| formula | space group | system | measured | functional | result |
|---|---|---|---|---|---|
| Ir₆RhTi | Fm3̄m, No. 225 | - | - | r2SCAN | electronic density of states N(E_F) with SO coupling 0.63 per eV per atom; SOC-corrected cohesive energy 6.43 eV/atom |
| Sn₂PtLa₂ | C2/m, No. 12 | - | - | r2SCAN | avg. Im ε_inter for λ from 800 to 2500 nm 24 |
| orthorhombic NbKO₃ | - | -0.8% biaxial strain in the (010) plane | unstrained NbKO3 (Amm2): volume 12.94 Å³/atom (diffraction) | optB88-vdW | atomic volume 13.1 Å3/atom |
| CuNiO2 | I41/amd | - | - | r2SCAN+U | atomic volume 9.4 Å3/atom |
| VAgAsO₆ | C2/c, No. 15 | at 300 K | - | r2SCAN | frequency below which phonons contribute 50% of κ_L 64 1/cm; frequency below which phonons contribute 90% of κ_L 174 1/cm |
| PdIrLa₂As₂O₂ | P4̄m2, No. 115 | - | - | r2SCAN | lanthanum 5d density of states at the Fermi energy per eV per lanthanum atom 0.18; lanthanum 4f density of states at the Fermi energy per eV per lanthanum atom 0.056; iridium 5d density of states at the Fermi energy per eV per iridium atom 1.15; palladium 4d density of states at the Fermi energy per eV per palladium atom 0.52; arsenic 4s density of states at the Fermi energy per eV per arsenic atom 0.010; arsenic 4p density of states at the Fermi energy per eV per arsenic atom 0.53 |
| Ba2CuAgN | P21/m | - | - | r2SCAN+rVV10 | barium 5d density of states at the Fermi energy per eV per barium atom 0.31; copper 3d density of states at the Fermi energy per eV per copper atom 0.078; silver 4d density of states at the Fermi energy per eV per silver atom 0.017; nitrogen 2p density of states at the Fermi energy per eV per nitrogen atom 0.15 |
| LaSe on top of 4H-SiC(0001) | - | - | - | r2SCAN | interfacial energy γ 2.06 J m⁻² |
| V6SiSb | Pm-3 | (111) surface, ending in Si over 3 V | - | r2SCAN | electron work function 4.16 eV |
| half-Heusler BiRhTi | - | - | - | r2SCAN | convex hull distance ΔE_hull 0.0 meV per atom; E_coh 4.74 eV/atom; calculated density 9.88 g/cc; formation energy with SOC -0.553 eV/atom |
| NbRh | P4/mmm | - | - | r2SCAN | near-Fermi-level density of states (DOS, window half-width ≈ 0.2 eV) 0.783 states/eV per atom; average electron speed at the Fermi level 6.374 10⁵ m/s |
| PtNa₂TeO₆ | P3̄1c, No. 163 | at 300 K | - | r2SCAN | v_median of heat carriers along the axis of smallest κ 1.9 km s⁻¹; median lifetime of heat-carrying phonons along the direction of lowest thermal conductivity 14 ps |